DFT results

| formula | symmetry | system | observed | functional | result |
|---|---|---|---|---|---|
| NaMgCuF6 | P312 | - | - | TASK | largest on-site spin moment 1.158 μ_B |
| monoclinic chromium pentafluoride | No. 12 | lattice parameters set to MoF5 values | - | DFT-LDA | largest on-site spin moment 0.917 μ_B |
| monoclinic iron antimonate | No. 5 | - | - | DFT (PBEsol) | largest on-site spin moment 3.801 μ_B |
| K4Ag2SbBi | Amm2 | neutral Sb vacancy, 32-atom cell | - | HLE16 | largest on-site spin moment 0.045 μ_B |
| monoclinic molybdenum tribromide | No. 12 | - | - | vdW-DF-cx | largest on-site spin moment 2.367 μ_B |
| murdochite-type Mg6MnO8 | - | -1% strain applied along the [001] axis | - | PBEsol+SOC | largest on-site spin moment 2.743 μ_B; maximum absolute local orbital moment 0.017 μ_B |
| triclinic Mg2MnTeO6 | No. 1 | two-up, one-down spin sequence | - | r2SCAN meta-GGA | largest on-site spin moment 4.477 μ_B; E − E(FM start) -11.66 meV per Mn atom |
| tetragonal manganese gallium selenide | No. 82 | - | ordered moment = 4.8 μB (for Mn, neutron powder diffraction at 4.2 and 3 K) | r2SCAN meta-GGA | largest on-site spin moment 4.330 μ_B |